Simulation summary

[r2SCAN meta-GGA] MnP-type PtGe (space group Pnma): electron phonon coupling lambda = 0.37, three lowest branches share of lambda = 28 %, superconducting temperature = 0.00 K, superconducting temperature anisotropic = 0.13 K, Sommerfeld coefficient with phonon enhancement = 1.5 mJ/(K² mol of formula units), states of both spins at Fermi level = 0.23 per eV per atom; vs experiment: superconducting temperature = 0.4 K, Sommerfeld coefficient = 1.39 mJ/(mol K²) (below 6 K, from the heat capacity, on a polycrystal)
[r2SCAN meta-GGA] Sr5SnGe2 (space group I4/mcm): energy above hull = 0.0 meV/atom, cohesive energy = 3.23 eV/atom, states at Fermi level = 0.11 per eV per atom, unenhanced Sommerfeld coefficient = 2.08 mJ/(mol K²), density = 4.23 g/cm³, formation energy with spin-orbit coupling = -0.733 eV/atom
[DFT (PBEsol)] RuPt₂ (space group P3̄m1): entropy at 298.15 K = 110.25 J/(mol K)
[PBEsol+DMFT at 600 K with a fixed double counting, paramagnetic] LaMgNi4 (space group F-43m): paramagnet's gap by DMFT = 0.0 eV, mass enhancement by DMFT = 1.53, electronic heat capacity coefficient γ by DMFT, per formula unit = 17.3 mJ/(mol K²), largest instantaneous local moment along one axis by DMFT = 1.00 μB, paramagnet's largest lasting local moment along one axis by DMFT = 0.12 μB; vs experiment: band gap = 0 eV (a metal, no gap), Sommerfeld coefficient = 19.02 mJ/(mol K²) (with a slight excess of Mg, by thermal relaxation calorimetry, on a single crystal)